Simulation summary

1. yavapaiite-type BaHfP2O8, substitutional Nb on the Hf site: r2SCAN with HSE06 band edges unpaired electrons (charge +1) 0.00, unpaired electrons (charge 0) 1, unpaired electrons (charge -1) 2
2. Sn2CuV (P4/nmm): r2SCAN states at Fermi level with spin-orbit coupling 0.47 per eV per atom
3. W (I4/mmm): rMS-RPBEl volume 16 Å³/atom; vs observed: W (Im-3m): volume 15.85 Å³/atom (diffraction)
4. Ti2HfCaO7 (P-1), substitutional N on the O site, site 2i at 0.07 0.22 0.79, in the growth that favours it most: r2SCAN with HSE06 band edges (remark: further charges may be stable) formation energy with Fermi level at valence band top (charge +3) -3.45 eV, formation energy with Fermi level at valence band top (charge +2) -1.35 eV, formation energy with Fermi level at valence band top (charge 0) 2.78 eV, formation energy with Fermi level at valence band top (charge -1) 4.15 eV
5. Pt4Rh4Nb (I4/mmm): r2SCAN field gradient Vzz (Nb) 0.29 ×10²¹ V/m², field gradient's asymmetry (Nb) 0.00, quadrupole coupling size (Nb) 2.27 MHz, highest NQR line (Nb) 0.379 MHz, field gradient's asymmetry (Rh) 0.83
6. ScPt2Cd (P4/mmm): PBEsol density of states within about 0.2 eV of the Fermi level 0.520 states/eV per atom, mean Fermi velocity 4.622 10⁵ m/s, Poisson's ratio (Hill average) 0.358, longitudinal speed of sound in a polycrystal 4.139 km/s, transverse speed of sound in a polycrystal 1.947 km/s, elastic Debye temperature 255.0 K
7. ZnSbF5 (Cc): r2SCAN shifted to the HSE06 gap refractive index at long wavelengths 1.62, electronic permittivity 2.63, refractive index at 589 nm 1.65, birefringence at long wavelengths 0.054, birefringence at 589 nm 0.059, Abbe number 35
8. V3Tl2RbF12 (R-3m): r2SCAN+U shifted to the HSE06 gap refractive index at 589 nm (across c) 1.60, refractive index at 589 nm (along c) 1.66